tetragonal In4NPAs2 (P-42m, No. 111)
functional: PET-OMat-S (machine-learned potential)
GH: 27.93 GPa
E_VRH: 72.67 GPa
single-crystal elastic constant C11: 86.07 GPa
single-crystal elastic constant C12: 48.23 GPa
single-crystal elastic constant C13: 47.99 GPa
single-crystal elastic constant C33: 87.41 GPa

monoclinic TlZnMoO5H (P2_1, No. 4)
functional: DD-r²SCANH with spin-orbit coupling
calculated band-gap energy: 5.3 eV

monoclinic Mn3Sr4O9 (Cm, No. 8)
functional: r²SCAN+U
density: 5.19 g cm⁻³
energy above the convex hull of competing phases: 38 meV per atom

triclinic Nb3Rh3Cs2Te12 (P1, No. 1)
functional: r²SCAN+rVV10
density: 5.81 g cm⁻³
energy above the convex hull of competing phases: 23 meV per atom

α-magnesium antimonide
functional: DFT-r2SCAN
mean atomic volume: 26 Å³/atom
experiment: volume 26.18 Å³/atom (diffraction)

B3 aluminum phosphide, (110) plane strained biaxially by +0.8%
functional: HSE06@PBE
calculated band-gap energy: 2.3 eV
experiment: unstrained AlP (F-43m): band gap 2.45 eV (300 K, indirect)

monoclinic TiHfSi3Ge (Cm, No. 8), molybdenum substituting for titanium (Mo_Ti) (site 1 of 2), 1-in-4 replacement
functional: DFT-PBEsol
ΔE_sub: 1.6 eV

orthorhombic KPS2 (Pnma, No. 62)
functional: HSE06+D3
calculated minimum vertical gap between the valence and conduction bands: 0.51 eV
density: 2.34 g cm⁻³
energy above the convex hull of competing phases: 34 meV per atom

tetragonal TiZrVN3 (I4mm, No. 107)
functional: PET-OMAD-S (machine-learned potential)
single-crystal elastic constant C44: 90.73 GPa
ν_VRH: 0.272
polycrystalline longitudinal sound velocity: 8.233 km s⁻¹
transverse sound velocity vt of the polycrystalline aggregate: 4.604 km s⁻¹
Debye temperature derived from elastic moduli: 708.0 K

rhombohedral In3Pt3PdMg (R-3m, No. 166)
functional: DFT-PBEsol
formation enthalpy: -0.6 eV atom⁻¹

rock-salt lithium chloride, (001) plane strained biaxially by +2.4%
functional: DFT-PBEsol
mean atomic volume: 17 Å³/atom
experiment: unstrained LiCl (Fm-3m): volume 17.00 Å³/atom (diffraction)

rhombohedral ZrBaCl6 (R-3, No. 148)
functional: r²SCAN+rVV10
magnetization M: 0.0 μ_B/atom

wurtzite silicon carbide, -2.4% [0001] uniaxial strain
functional: GFN1-xTB (tight binding)
calculated minimum direct band gap: 4.408 eV
experiment: unstrained SiC (3C, F-43m): smallest direct gap 6.0 eV (298 K)

hexagonal Mn3PrC2 (P6/mmm, No. 191)
functional: PET-OMat-S (machine-learned potential)
lowest Γ-point phonon frequency excluding acoustic modes (imaginary reported as negative): 128.6 1/cm

AuCu3-type Ga3Sc, (111) plane strained biaxially by -0.75%
functional: DFT-r2SCAN
remark: doubtful
avg. Fermi velocity vF: 6.324 10⁵ m/s

tetragonal MnLaSrO4 (I4mm, No. 107), double counting: following, kelvin: 600
functional: PBEsol+DMFT at 600 K, paramagnetic
calculated energy gap of the paramagnetic state from dynamical mean-field theory: 0.6 eV
largest persistent on-site moment along one axis in the paramagnetic DMFT solution: 3.8 Bohr magnetons
largest instantaneous local magnetic moment along one axis from DMFT: 3.93 Bohr magnetons